Within r²SCAN, La1 Mn1 Pd1 Sb2 (P4/nmm) is found to have a calculated band gap of 0.00 eV.

O4 Te1 Zn1 (P2/c) was studied in HSE, where its calculated band gap equals 2.71 eV.

Au5 Bi2 Co1 Ga2 (P3m1) was studied in PBEsol+DMFT, where its calculated band gap equals 0.00 eV.

Within r2SCAN+rVV10, Ge1 Hg2 Se1 (Pmn21) is found to have a calculated band gap of 0.00 eV.

Within GGA-PBEsol, La5 P4 S1(001) surface (I4/mmm) (d_slab = 14.9 Å) is found to have a calculated band gap of 0.00 eV.

Within TM, Cl4 K2 Pb1 (C2/m) (+0.8% biaxial strain parallel to (001)) is found to have a calculated band gap of 3.40 eV.

Within HSE, SrLa2P2N6 (P-1) is found to have a calculated band gap of 2.86 eV.

Within HSE, La2CoRh2Ni (C2/m) is found to have a calculated band gap of 0.00 eV.

Within HSE, Ti2ZrCo3 (P4/mmm) is found to have a calculated band gap of 0.00 eV.

Al3 Ge3 Ni4 Ta2 (I4/mmm) was studied in HSE, where its calculated band gap equals 0.00 eV.

Within HSE, the (11-20) surface of La2PtAl (R3m) (13.6 Å film) is found to have a calculated band gap of 0.00 eV.

Within GGA-PBEsol, O1 Sr2 Te1 (P4/nmm) is found to have a calculated band gap of 1.81 eV.

MgGa2Te4 (Pc) was studied in HSE, where its calculated band gap equals 2.09 eV.

Mg2TiO4 (P2/c) was studied in HSE, where its calculated band gap equals 4.93 eV.

ZnSnBr6 (R-3) was studied in HSE, where its calculated band gap equals 1.82 eV.

Within HSE, Cs2 O4 U1 (I4/mmm) is found to have a calculated band gap of 3.67 eV.

Within HSE, Na1 O6 Si2 Y1 (C2/c) is found to have a calculated band gap of 6.75 eV.

Within HSE, As2 O2 Pu3 (C2/m) is found to have a calculated band gap of 0.00 eV.

Dy2 K2 Pa1 S6 (C2/m) was studied in HSE (remark: 4f levels left out), where its calculated band gap equals 1.94 eV.

Ge2 Nb1 Ti2 (P4/mbm) was studied in rev-vdW-DF2, where its calculated band gap equals 0.00 eV.

Hg2 Te7 Zn5 (I-4m2) was studied in HSE12s+SOC, where its calculated band gap equals 1.02 eV.

Nb2 O6 Sn1 (C2/c) was studied in vdW-DF3-opt2, where its calculated band gap equals 1.84 eV. Experiment gives it an optical gap of 2.33 eV (roughly, with about 2.45 eV in most powders from a flux, at an unstated temperature, by diffuse reflectance).

Within r²SCAN, ordered In0.75Al0.25P0.5Sb0.5 (Amm2) (+1% strain applied along the [100] axis) is found to have a calculated band gap of 0.33 eV.

ordered AlP0.4As0.4Sb0.2 (R3m) was studied in HSE, where its calculated band gap equals 0.92 eV.